C4H4O7N4 (P212121, Z = 4, 293 K, diffraction) by measurement -> cell volume V 748.7 Å³
HgBa2CuO4 (Hg-1201, P4/mmm, 8 atoms per cell) by measurement -> cell volume V 142.8 Å³
CuFe2S3 (Pnma, 24 atoms per cell, X-ray focusing powder camera) by measurement -> cell volume V 448.3 Å³
TiCl3 (R-3, hexagonal axes, 24 atoms per cell, diffraction) by measurement -> cell volume V 567.8 Å³
Mn2O3 (bixbyite, Ia-3, 80 atoms per cell, mineral, cubic form stabilised by trace Fe) by measurement -> cell volume V 835.9 Å³
CuC2O2N4H (P212121, Z = 4, 296 K, diffraction) by measurement -> cell volume V 483.2 Å³
DyFe4Ge2 (P42/mnm, Z = 2, polycrystal, 295 K, powder X-ray diffraction) by measurement -> cell volume V 206.2 Å³
BaF2 (cF12, Fm-3m, Z = 4) by measurement -> cell volume V 238.3 Å³
K2AgSbS4 (Pnn2, Z = 4, crystal structure determination) by measurement -> cell volume V 865.2 Å³
ScSi (Cmcm, 8 atoms per cell, powder, experimental cell quoted from ICSD 42946) by measurement -> cell volume V 144.2 Å³
Li2Te (anti-fluorite, Fm-3m, Z = 4, 298 K) by measurement -> cell volume V 277.2 Å³
MoB2 (R-3m, hexagonal axes, 18 atoms per cell) by measurement -> cell volume V 165.1 Å³
Be3P2 (cubic, anti-Mn2O3 type, Ia-3, Z = 16) by measurement -> cell volume V 1052 Å³
Lu4CdPt (F-43m, 96 atoms per cell, Guinier powder X-ray diffraction) by measurement -> cell volume V 2374 Å³
CsHgF3 (cubic perovskite, Pm-3m, Z = 1) by measurement -> cell volume V 95.44 Å³
Fe (δ, bcc, Im-3m, 2 atoms per cell, phase stable above 1400 C) by measurement -> cell volume V 25.41 Å³